V2Ru2CoNiPt2 (Pmmm), 1 + 1 superlattice by MACE-MPA-0 (machine-learned potential) → mean atomic volume 13.3 Å^3/atom
Rb2CO3 (P21/c) by revPBE (remark: it relaxed far from the starting structure) → mean atomic volume 20.9 Å^3/atom [experimental value: volume 17.98 Å³/atom (diffraction)]
monoclinic EuMoO4F (P2_1/c) by r²SCAN → elastic stiffness C11 128 GPa, elastic stiffness C12 58.8 GPa, elastic stiffness C13 55.9 GPa, elastic stiffness C22 126 GPa, elastic stiffness C23 48.4 GPa, elastic stiffness C33 138 GPa
Ti2V3Mo4 (P-3m1) by r²SCAN → imaginary part of the dielectric constant due to interband transitions at 3 eV 19, imaginary part of the dielectric constant due to interband transitions at 5 eV 14
monoclinic C8H7N3O (P2_1/c) by r²SCAN+rVV10 → principal EFG component Vzz at the O site 14.3 ×10²¹ V/m², O-site field-gradient asymmetry parameter 0.52, O quadrupolar coupling magnitude 8.85 MHz, highest zero-field quadrupole resonance frequency of the O nuclei 2.53 MHz
tetragonal Li2SrSnSe4(100) (I-42m), 10.5 Å thick film by rev-vdW-DF2 → valence band maximum below the vacuum level 6.32 eV
monoclinic CHN5O3 (Cc) by r²SCAN+rVV10 → computed minimum direct band gap 3.48 eV
trigonal GaAl2P3 (P3m1), neutral P monovacancy (next to 4 Al), 24-site supercell by r²SCAN → mean outward displacement of first-shell atoms from the defect site -0.154 Å, largest displacement magnitude among host-lattice atoms 0.334 Å
amorphous Si38B37H25 at 2.259 g/cm³ by r²SCAN+rVV10 (remark: a learned potential made the glass) → 300 K min. thermal conductivity (Cahill-Pohl) 1.5 W m-1 K-1, Cahill-Pohl minimum thermal conductivity at high temperature 2.0 W m-1 K-1, longitudinal sound speed cL 8.25 km s⁻¹, transverse sound velocity vt 4.60 km s⁻¹
BaMnZnF6 (P312) by r²SCAN → effective mass of electrons 0.53 mₑ
2H-SnS2 (P-3m1), Sn on S's site by HSE06 (remark: further charges may be stable) → transition level (+2/+4) above Ev 1.50 eV, transition level (+2/+4) below Ec 0.81 eV, transition level (0/+2) above Ev 1.83 eV, transition level (0/+2) below Ec 0.49 eV
monoclinic TeSe2 (C2) by r²SCAN+rVV10 shifted to the HSE06 gap → computed absorption onset relative to the band gap 0.09 eV, direct-transition absorption onset at α = 10 × 10⁴ cm⁻¹ 1.71 eV, optical absorption coefficient for vertical transitions at a wavelength of 589 nm 27 per μm, ideal solar cell efficiency for a 0.5 μm thick absorber with direct absorption only 29.5 %
B19 TiPt by r²SCAN-L → mean atomic volume 15.6 Å^3/atom [experimental value: TiPt (Pm-3m): volume 16.26 Å³/atom (diffraction)]
orthorhombic BaSrMnTe3 (Cmcm) by r²SCAN+rVV10 and PBEsol+U → ν of the strongest IR band 122 cm-1, IR intensity of the most intense mode 163 km/mol, total intensity of the IR-active modes 794 km/mol, highest LO frequency of the IR-active modes 203 cm-1
tetragonal UP2S6 (P4_2/m) by r²SCAN+rVV10 → magnetic polarization J 0.10 T
orthorhombic Sc3Ni3Al (Cmcm) by r²SCAN → volume-normalised absorption cross-section of a small spherical particle in water over 400–700 nm 18 μm²/μm³, volume-normalised absorption cross-section of a small spherical particle in water over 700–1350 nm 5.9 μm²/μm³
Si2(CN2)N2 (Aea2), Al on C's site, in equilibrium with the phases into which the crystal would decompose by r²SCAN with HSE06 band edges → E_form at the VBM (q = +2) 3.52 eV, E_form at the VBM (q = +1) 4.18 eV, E_form at the VBM (q = 0) 5.55 eV, E_form at the VBM (q = -1) 7.90 eV
Cs4Au2BiSb (Amm2) by r²SCAN → formation energy -0.60 eV/atom
trigonal Mg3Nb6O11 (P-3m1) by r²SCAN+SOC (remark: The undoped crystal's own electrons and holes change the coefficient by 10 μV/K or more up to 10¹⁹ per cm³ at 600 K and up to 10²⁰ at 900 K, and the second set's often at heavier doping and lower temperature too. Those values, of which some even have their sign reversed, hang on the gap, and on giving electrons and holes the same relaxation time. r2SCAN usually makes a gap too narrow. HSE06 gives these bands a gap of 1.20 eV) → number density of carriers of each sign without doping at 300 K 1e+16 cm⁻³, number density of carriers of each sign without doping at 600 K 3.6e+18 cm⁻³, number density of carriers of each sign without doping at 900 K 3.4e+19 cm⁻³
CaMg3Al8 (P3m1) by r²SCAN → mean atomic volume 19.1 Å^3/atom
hexagonal dilithium peroxide (P6_3/mmc) by r²SCAN → % change in a per 1% change in cell volume 0.32, percentage lattice strain Δc/c at 1% volume dilatation 0.37
tetragonal Cu15Al4Sn (P4/mmm) by r²SCAN → spectral reflectance R(λ) at 450 nm 53 %, spectral reflectance R(λ) at 550 nm 51 %, spectral reflectance R(λ) at 633 nm 71 %, spectral reflectance R(λ) at 650 nm 74 %
cubic MgPdAgZn (F-43m) by r²SCAN → D(EF) 0.30 per eV per atom
orthorhombic MoPtSi (Pnma) by r²SCAN → average interband ε₂ between 800 and 2500 nm 33
trigonal LaMgAg2Al2 (P-3m1) by r²SCAN → unscreened Drude plasma frequency ħω_p 4.66 eV, minimum unscreened ħω_p over polarizations 3.67 eV, energy of the lowest plasmon mode 11.71 eV, percentage of solar radiation absorbed by an opaque slab 40 %, luminous transmittance of a 10 nm thick film 28 %, spectral extent of optical hyperbolicity 0.00 eV
tetragonal V4RuRh4 (I4/mmm) by r²SCAN → D(EF) 0.88 per eV per atom
orthorhombic LaCo2Ga2 (Fmmm) by r²SCAN → Co quadrupolar coupling magnitude 35.1 MHz, highest zero-field quadrupole resonance frequency of the Co nuclei 7.32 MHz, principal EFG component Vzz at the Ga site 3.18 ×10²¹ V/m², Ga-site field-gradient asymmetry parameter 0.00, Ga quadrupolar coupling magnitude 13.1 MHz, highest zero-field quadrupole resonance frequency of the Ga nuclei 6.57 MHz
tetragonal Cr25Ge3 (P-4m2) by r²SCAN → largest atomic magnetic moment 2.75 μB, magnetic polarization J 0.06 T, Fermi-level spin polarization magnitude 29 %
hexagonal ZrCo6Si6 (P6/mmm) by r²SCAN → incompressibility K 216 GPa
hexagonal Fe6GeTe3 (P6_3/m) by r²SCAN → bulk modulus 58 GPa
orthorhombic ScNiRhPd (Pmmm) by r²SCAN → spectral reflectance R(λ) at 450 nm 61 %, spectral reflectance R(λ) at 550 nm 54 %, spectral reflectance R(λ) at 633 nm 50 %, spectral reflectance R(λ) at 650 nm 50 %
monoclinic Cd2Zn4STe2Se3 (Cm), ε_biax = -1% in the (001) plane by r²SCAN → computed energy gap 1.34 eV